First-principles data

- monoclinic BaMg2AlSb3 [C2/m]: r²SCAN+rVV10 volume per atom 32.5 Å^3/atom
- rhombohedral PtBi2S [R-3m]: DFT (r2SCAN) volume per atom 24.0 Å^3/atom
- orthorhombic ordered Ge0.5Si0.5O2 [Cmmm], +2% biaxial strain in the (001) plane: GAM volume per atom 9.1 Å^3/atom
- cubic V6WSi [Pm-3]: HSEsol volume per atom 13.0 Å^3/atom
- orthorhombic LiInS2 [Pnnm]: r²SCAN+rVV10 volume per atom 18.5 Å^3/atom [observed: LiInS2 (Pna21): volume = 22.43 Å³/atom (diffraction)]
- orthorhombic Ga3PAsBi [Imm2]: DFT (r2SCAN) volume per atom 24.6 Å^3/atom
- monoclinic CuInSn2S4 [P21/c], no spin: r²SCAN+rVV10 volume per atom 23.0 Å^3/atom
- rhombohedral Fe4MnAl2 [R-3m], at 2 GPa: CHGNet 0.3.0 (machine-learned potential) volume per atom 11.7 Å^3/atom